Crystal & Symmetry & System & Theory & Remark & Result & experiment \\
\hline
MnP-type NiSi & Pnma & +4.5% biaxial strain in the (001) plane, other dimensions held & BEEF-vdW & - & computed band gap Eg 0.00 eV & unstrained NiSi (Pnma): band gap 0 eV (a metal, no gap) \\
FeAlO3 & R-3 & - & r2SCAN+U & without LO-TO splitting & top zone-centre optical mode 716 cm-1 & - \\
CsKPtBi2 & Pmma & - & r2SCAN+rVV10 & - & electron density-of-states effective mass 0.74 m0; effective density of states in the conduction band at room temperature 1.6e+19 cm^-3; energy difference between the first and second conduction bands 0.20 eV; mh 0.22 m0; density of states effective mass of holes 0.62 m0; effective density of states at the valence band edge at room temperature 1.2e+19 cm^-3 & - \\
Cs3BaPb2Po(CO3)2F3 & P3m1, trigonal & - & PBE0 & - & formation energy from the elements -2.01 eV atom⁻¹ & - \\